Calculated properties

compound	symmetry	case	measured	theory	remark	result
tetragonal NaLiSi	P4/nmm	-	-	DFT (PBE)	-	density ρ 1.43 g/cm³; formation energy ΔE_cp relative to the most competing phases 178 meV per atom; atomization energy per atom 2.37 eV/atom; DOS(E_F) 0.36 per eV per atom
tetragonal Hg2SnSe4	I-4	-	-	HSE06 hybrid DFT	-	calculated E_g^dir 1.01 eV
HgCdSiTe4	I-4	-	-	r2SCAN+rVV10	-	calculated E_g^dir 1.36 eV
YbSbO4	I41/amd	-	-	the free ion's multiplets	-	300 K effective moment of the f-block ion in the free-ion limit 4.5 Bohr magnetons
Cu3Nb2O8	P-1	-	-	r2SCAN meta-GGA	-	density ρ 5.59 g/cm³; formation energy ΔE_cp relative to the most competing phases 24 meV per atom; atomization energy per atom 5.52 eV/atom
MnTcO3	C2/c	-	-	r2SCAN+U	-	largest site-resolved magnetic moment 4.05 Bohr magnetons; volume magnetization μ_0M 0.00 T; energy of the lowest non-ferromagnetic order relative to the ferromagnetic state -164 meV per magnetic atom
rhombohedral NaInS2	R-3m	-	-	TASK	-	harmonic mean of the directional hole effective masses 0.813 m₀
rhombohedral Ge2STe	R3m	(0001)-plane biaxial strain: +1%	-	rev-vdW-DF2	doubtful	harmonic mean of the directional hole effective masses 0.161 m₀
beta-HgS	F-43m	-	HgS (cinnabar, P3121): longitudinal speed of sound = 2.4 km/s, transverse speed of sound = 1.27 km/s; HgS (phase not stated): Debye temperature = 152 K (calorimetric, extrapolated to 0 K)	DFT-LDA	-	polycrystalline longitudinal sound velocity 3.372 km/s; transverse acoustic velocity v_T in polycrystalline form 1.442 km/s; Debye temperature Θ_D from the average sound velocity 166.3 K
cubic GaB3P4	P-43m	-	-	PET-OMat-S (machine-learned potential)	-	polycrystalline longitudinal sound velocity 8.723 km/s; transverse acoustic velocity v_T in polycrystalline form 5.362 km/s; Debye temperature Θ_D from the average sound velocity 733.6 K
hexagonal Na2Ra	P63/mmc	-	-	anisotropic Eliashberg theory in PBEsol	-	anisotropic Eliashberg T_c 0.0 K
MgSe	P42/mnm	-	MgSe (cubic): density = 4.2 g/cm³; MgSe (zinc blende, F-43m): band gap = 4.05 eV (300 K)	HSEsol	-	calculated E_g^dir 3.54 eV; density ρ 3.17 g/cm³
cubic CsBaRhH6	F-43m	-	-	r2SCAN meta-GGA	-	net spin moment 0.00 μB/atom
trigonal TiNb2N3	P-3m1	-	-	DFT (PBEsol)	doubtful: it includes the strain energy of another functional's geometry	formation energy from the elements -1.64 eV/atom
tetragonal LuAgCd2Te4	I-42m	temperature: 300, bands: hse06, carriers: electrons, doping: 19	-	strained cells' stresses (r2SCAN+rVV10)	-	longitudinal elastic stiffness given to AMSET 55 GPa
trigonal Al2Cu	P-3m1	-	Al2Cu (I4/mcm): volume = 14.96 Å³/atom (diffraction)	SevenNet-l3i5 (machine-learned potential)	-	atomic volume 14.6 Å³/atom